DFT results

ThSrP<sub>2</sub>S<sub>8</sub> [P4<sub>2</sub>/mbc], at 300 K by r2SCAN+rVV10 -> lattice thermal conductivity (a) 1.5 W/(m K), lattice thermal conductivity (b) 1.5 W/(m K), lattice thermal conductivity (c) 2.5 W/(m K)
copper scandium aluminum oxide Cu<sub>2</sub>ScAlO<sub>4</sub> [P-3m1], at 600 K by r2SCAN meta-GGA -> lattice thermal conductivity 8.0 W/(m K), isotopically pure lattice thermal conductivity 8.1 W/(m K), lattice thermal conductivity in 100 nm grains 6.0 W/(m K), lattice thermal diffusivity 2.4 mm²/s, isochoric heat capacity 3.38 MJ/(m³ K), heat capacity weighted anharmonic linewidth percent of frequency 5.2
iron titanium fluoride FeTiF<sub>6</sub> [P-1], at 300 K by r2SCAN+U -> lattice thermal conductivity 2.8 W/(m K), isotopically pure lattice thermal conductivity 2.8 W/(m K), lattice thermal conductivity in 100 nm grains 2.6 W/(m K), lattice thermal diffusivity 1.1 mm²/s, isochoric heat capacity 2.57 MJ/(m³ K), heat capacity weighted anharmonic linewidth percent of frequency 4.9
alpha-FeSO<sub>4</sub> [Cmcm], at 300 K by r2SCAN+U -> lattice thermal conductivity 5.6 W/(m K), isotopically pure lattice thermal conductivity 5.6 W/(m K), lattice thermal conductivity in 100 nm grains 4.4 W/(m K), lattice thermal diffusivity 2.4 mm²/s, isochoric heat capacity 2.33 MJ/(m³ K), heat capacity weighted anharmonic linewidth percent of frequency 2.1
CuCrTeO6 [P42nm], at 300 K by r2SCAN meta-GGA -> lattice thermal conductivity (a) 12 W/(m K), lattice thermal conductivity (b) 12 W/(m K), lattice thermal conductivity (c) 14 W/(m K)
Ca2Pt3O8 [C2/m], at 600 K by r2SCAN meta-GGA -> lattice thermal conductivity (a) 5.2 W/(m K), lattice thermal conductivity (b) 10 W/(m K), lattice thermal conductivity (c) 10 W/(m K)
RbCrS<sub>2</sub>O<sub>8</sub> [P-3], at 300 K by r2SCAN+U -> lattice thermal conductivity 2.3 W/(m K), isotopically pure lattice thermal conductivity 2.3 W/(m K), lattice thermal conductivity in 100 nm grains 1.9 W/(m K), lattice thermal diffusivity 1.2 mm²/s, isochoric heat capacity 1.94 MJ/(m³ K)
nickel aluminum sulfide NiAl<sub>2</sub>S<sub>4</sub> [P4<sub>1</sub>22], at 600 K by r2SCAN meta-GGA -> lattice thermal conductivity 6.1 W/(m K), isotopically pure lattice thermal conductivity 6.1 W/(m K), lattice thermal conductivity in 100 nm grains 3.5 W/(m K), lattice thermal diffusivity 2.7 mm²/s, isochoric heat capacity 2.28 MJ/(m³ K), heat capacity weighted anharmonic linewidth percent of frequency 2.0
SrMg2BiSb [P3m1], at 600 K by r2SCAN+rVV10 -> lattice thermal conductivity (a) 2.5 W/(m K), lattice thermal conductivity (b) 2.5 W/(m K), lattice thermal conductivity (c) 2.0 W/(m K)
cesium iridium oxide Cs<sub>4</sub>IrO<sub>4</sub> [C2/m], at 300 K by r2SCAN meta-GGA -> lattice thermal conductivity 0.96 W/(m K), isotopically pure lattice thermal conductivity 0.97 W/(m K), lattice thermal conductivity in 100 nm grains 0.83 W/(m K), lattice thermal diffusivity 0.65 mm²/s, isochoric heat capacity 1.48 MJ/(m³ K), heat capacity weighted anharmonic linewidth percent of frequency 5.1
MgCrO4 [C2/m], at 300 K by r2SCAN meta-GGA -> lattice thermal conductivity (a) 1.7 W/(m K), lattice thermal conductivity (b) 1.4 W/(m K), lattice thermal conductivity (c) 1.8 W/(m K)
Zn4Se3S [P-43m], at 600 K by r2SCAN meta-GGA -> lattice thermal conductivity 7.3 W/(m K), isotopically pure lattice thermal conductivity 7.4 W/(m K), lattice thermal conductivity in 100 nm grains 3.8 W/(m K), lattice thermal diffusivity 3.9 mm²/s, isochoric heat capacity 1.86 MJ/(m³ K), heat capacity weighted anharmonic linewidth percent of frequency 3.4
cesium tin selenide CsSnSe<sub>3</sub> [P-1], at 300 K by r2SCAN+rVV10 -> lattice thermal conductivity 0.73 W/(m K), isotopically pure lattice thermal conductivity 0.73 W/(m K), lattice thermal conductivity in 100 nm grains 0.59 W/(m K), lattice thermal diffusivity 0.61 mm²/s, isochoric heat capacity 1.18 MJ/(m³ K), heat capacity weighted anharmonic linewidth percent of frequency 3.9
delafossite LaCuO2 [R-3m], at 300 K by r2SCAN meta-GGA -> lattice thermal conductivity 15 W/(m K), isotopically pure lattice thermal conductivity 15 W/(m K), lattice thermal conductivity in 100 nm grains 6.3 W/(m K), lattice thermal diffusivity 7.6 mm²/s, isochoric heat capacity 1.93 MJ/(m³ K), heat capacity weighted anharmonic linewidth percent of frequency 2.6
NiCN<sub>2</sub> [P6<sub>3</sub>/mmc], at 300 K by r2SCAN meta-GGA -> lattice thermal conductivity (a) 16 W/(m K), lattice thermal conductivity (b) 16 W/(m K), lattice thermal conductivity (c) 18 W/(m K)
CdZnTe2 [Cm], at 300 K by r2SCAN+rVV10 -> lattice thermal conductivity (a) 4.2 W/(m K), lattice thermal conductivity (b) 4.3 W/(m K), lattice thermal conductivity (c) 4.0 W/(m K) [experimental value: Cd0.5Zn0.5Te (alloy, F-43m): thermal conductivity 2.473 W/(m K) (295 K, photopyroelectric diffusivity and effusivity)]
barium gallium aluminum telluride BaGaAlTe<sub>4</sub> [P4/nbm], at 600 K by r2SCAN+rVV10 -> lattice thermal conductivity 0.91 W/(m K), isotopically pure lattice thermal conductivity 0.92 W/(m K), lattice thermal conductivity in 100 nm grains 0.71 W/(m K), lattice thermal diffusivity 0.77 mm²/s, isochoric heat capacity 1.18 MJ/(m³ K), heat capacity weighted anharmonic linewidth percent of frequency 2.9
lead oxide PbO<sub>2</sub> [I4<sub>1</sub>/amd], at 300 K by r2SCAN meta-GGA -> lattice thermal conductivity (a) 5.5 W/(m K), lattice thermal conductivity (b) 5.5 W/(m K), lattice thermal conductivity (c) 2.7 W/(m K)
Ca<sub>4</sub>N<sub>2</sub>S [Cmcm], at 300 K by r2SCAN meta-GGA -> lattice thermal conductivity (a) 5.4 W/(m K), lattice thermal conductivity (b) 3.6 W/(m K), lattice thermal conductivity (c) 3.7 W/(m K)
Al<sub>2</sub>CaGe<sub>2</sub>O<sub>8</sub> [P-3], at 600 K by r2SCAN meta-GGA -> lattice thermal conductivity (a) 3.4 W/(m K), lattice thermal conductivity (b) 3.4 W/(m K), lattice thermal conductivity (c) 2.5 W/(m K)
α-B [R-3m], at 300 K by r2SCAN meta-GGA -> lattice thermal conductivity 120 W/(m K), isotopically pure lattice thermal conductivity 140 W/(m K), lattice thermal conductivity in 100 nm grains 37 W/(m K), lattice thermal diffusivity 47 mm²/s, isochoric heat capacity 2.49 MJ/(m³ K), heat capacity weighted anharmonic linewidth percent of frequency 0.22 [experimental value: B (rhombohedral, R-3m): thermal conductivity 27 W/(m K) (298 K)]
MoYbO<sub>4</sub>Cl [P-1], at 300 K by r2SCAN meta-GGA -> lattice thermal conductivity (a) 2.6 W/(m K), lattice thermal conductivity (b) 2.8 W/(m K), lattice thermal conductivity (c) 2.4 W/(m K)
La<sub>4</sub>CaSi<sub>3</sub>O<sub>13</sub> [P6<sub>3</sub>], at 600 K by r2SCAN meta-GGA -> lattice thermal conductivity (a) 1.3 W/(m K), lattice thermal conductivity (b) 1.3 W/(m K), lattice thermal conductivity (c) 1.3 W/(m K)
B19 IrMo [Pmma], at 600 K by r2SCAN meta-GGA (remark: metallic, and in good metals electrons carry most of the heat; by r2SCAN, their part is 64 W/(m K) at 300 K; the lattice part leaves out scattering by electrons, so may be too high) -> lattice thermal conductivity 9.8 W/(m K), isotopically pure lattice thermal conductivity 11 W/(m K), lattice thermal conductivity in 100 nm grains 7.7 W/(m K), lattice thermal diffusivity 3.5 mm²/s, isochoric heat capacity 2.77 MJ/(m³ K), heat capacity weighted anharmonic linewidth percent of frequency 0.81
Ti3P-type Nb<sub>3</sub>Si [P4<sub>2</sub>/n], at 600 K by r2SCAN meta-GGA (remark: metallic, and in good metals electrons carry most of the heat; by PBEsol, their part is 6.6 W/(m K) at 300 K; the lattice part leaves out scattering by electrons, so may be too high) -> lattice thermal conductivity (a) 5.0 W/(m K), lattice thermal conductivity (b) 5.0 W/(m K), lattice thermal conductivity (c) 5.5 W/(m K)
strontium europium rhodium oxide Sr<sub>3</sub>EuRhO<sub>6</sub> [R-3c], at 300 K by r2SCAN meta-GGA -> lattice thermal conductivity 4.4 W/(m K), isotopically pure lattice thermal conductivity 4.4 W/(m K), lattice thermal conductivity in 100 nm grains 3.2 W/(m K), lattice thermal diffusivity 1.8 mm²/s, isochoric heat capacity 2.43 MJ/(m³ K), heat capacity weighted anharmonic linewidth percent of frequency 1.9
iron boride FeB<sub>2</sub> [Pnma], at 300 K by r2SCAN meta-GGA -> lattice thermal conductivity (a) 51 W/(m K), lattice thermal conductivity (b) 57 W/(m K), lattice thermal conductivity (c) 52 W/(m K)
CsCeTe4 [P4/nbm], at 300 K by r2SCAN+rVV10 -> lattice thermal conductivity (a) 1.1 W/(m K), lattice thermal conductivity (b) 1.1 W/(m K), lattice thermal conductivity (c) 0.58 W/(m K)
CdSb<sub>2</sub>O<sub>6</sub> [P-31m], at 600 K by r2SCAN meta-GGA -> lattice thermal conductivity 4.6 W/(m K), isotopically pure lattice thermal conductivity 4.6 W/(m K), lattice thermal conductivity in 100 nm grains 3.6 W/(m K), lattice thermal diffusivity 1.5 mm²/s, isochoric heat capacity 2.96 MJ/(m³ K), heat capacity weighted anharmonic linewidth percent of frequency 2.4
pyrochlore Mn<sub>2</sub>Tl<sub>2</sub>O<sub>7</sub>, at 300 K by r2SCAN+U -> lattice thermal conductivity 3.3 W/(m K), isotopically pure lattice thermal conductivity 3.3 W/(m K), lattice thermal conductivity in 100 nm grains 2.6 W/(m K), lattice thermal diffusivity 1.1 mm²/s, isochoric heat capacity 2.88 MJ/(m³ K), heat capacity weighted anharmonic linewidth percent of frequency 3.4
beryllium indium selenide BeIn<sub>2</sub>Se<sub>4</sub> [I-42m], at 600 K by r2SCAN+rVV10 -> lattice thermal conductivity (a) 3.0 W/(m K), lattice thermal conductivity (b) 3.0 W/(m K), lattice thermal conductivity (c) 3.5 W/(m K)
In5As3Se3 [Pmm2], at 600 K by r2SCAN+rVV10 -> lattice thermal conductivity (a) 1.8 W/(m K), lattice thermal conductivity (b) 0.94 W/(m K), lattice thermal conductivity (c) 1.2 W/(m K)